Calculated properties

According to HSE06, the chromium iridium silicide CrIrSi (Pnma) has an electronic band gap at the HSE06 level of 0.12 eV. According to r2SCAN+rVV10, MnGeTe2 (P4/mmm) has a mean atomic volume of 25.2 Å³ per atom. At the r2SCAN+rVV10 level, the potassium barium niobium sulfide KBa4Nb3S12 (P-1) shows a mean atomic volume of 31.0 Å³ per atom. According to PBE, hexagonal close-packed yttrium has a min. optical phonon freq. at Γ (imag. as negative) of 90.24 cm^-1. At the PBE level, the barium cerium nitride BaCe3N (Pm-3m) shows a density ρ of 7.48 g/cm^3, a decomposition energy ΔE_d (compound minus competing phases) of 312 meV atom⁻¹, a cohesive energy (E_coh) of 4.33 eV/atom and an electronic density of states at the Fermi level N(E_F) of 2.20 per eV per atom. According to rev-vdW-DF2, a neutral Zn-on-In antisite (Zn_In) (4-fold site) in rhombohedral zinc indium sulfide (28-site supercell, all Δμ = 0 relative to the elemental phases) has a formation energy of -0.08 eV. At the PBE level, the plutonium boride Pu3B2 (Amm2) shows a mean atomic volume of 16.3 Å³ per atom. At the evGW0 from PBE level, elpasolite dipotassium sodium hexafluoroaluminate shows a minimum vertical QP gap in eigenvalue-only self-consistent GW with fixed W (evGW0) of 12.78 eV. According to HSE06, intermetallic MgTi2Rh2Sn2 (I-42d) has a calculated E_gap of 1.14 eV. According to PBE+D2, cubic boron arsenide (F-43m) has a mean atomic volume of 13.7 Å³ per atom. In experiments on it, the volume is 13.63 Å³/atom (diffraction). According to PBEsol, AlGa2N2P (I-4m2) has an E_f of -0.64 eV/atom. According to r2SCAN+rVV10, LiAcS2 (R-3m) has a calculated E_g^dir of 3.22 eV. According to r2SCAN, Zr3TiNi12 (P-6m2) has a mean atomic volume of 12.5 Å³ per atom. At the GW (G0W0@PBE) level, the indium gallium phosphide InGaP2 (P3m1) (+1.2% uniaxial strain parallel to [0001]) shows a calculated E_g (direct) of 1.350 eV. In the lab, unstrained InGaP2 (alloy, F-43m) shows a band gap of 1.9 eV (295 K). At the r2SCAN, of the electrons alone level, Cu2AuVSe4 (P-42m) shows a refractive index of 2.856 and a birefringence Δn of 0.062. According to r2SCAN, the manganese iron silicide Mn2FeSi (P4/nmm) has an E_f of -0.25 eV/atom. At the r2SCAN+U level, the nickel manganese fluoride Ni2Mn3F10 (C2/m) shows an E_f of -2.65 eV/atom. At the PBE level, NaLiSb2O4 (Pc) shows a density ρ of 3.67 g/cm^3, a decomposition energy ΔE_d (compound minus competing phases) of 26 meV atom⁻¹ and a cohesive energy (E_coh) of 4.09 eV/atom. At the r2SCAN level, LiMgFeF6 (P-31c) shows a density ρ of 3.59 g/cm^3 and a cohesive energy (E_coh) of 4.61 eV/atom. According to r2SCAN, intermetallic Sr2Pd2Al (Fdd2) has an E_f of -0.69 eV/atom. At the PBEsol level, B2NP (P3m1) shows an elastic tensor component C44 of 167.5 GPa, a Poisson's ratio (Hill) of 0.166, a calculated Vickers hardness (empirical relation) of 29.09 GPa, a polycrystalline P-wave velocity of 12.30 km/s, an aggregate shear-wave velocity V_S of 7.781 km/s and a θ_D from the mean sound velocity of 1240 K. At the HSE06 level, BeCr2Se4 (Fd-3m) shows a calculated E_gap of 1.49 eV. According to r2SCAN, a (0001)-oriented surface of potassium palladium antimonide K2Pd3Sb (R-3m) has an E_surf of 0.71 J m⁻². At the LAK level, hexagonal close-packed rhenium shows a mean atomic volume of 15.0 Å³ per atom. When it is measured, the volume is 14.71 Å³/atom (diffraction).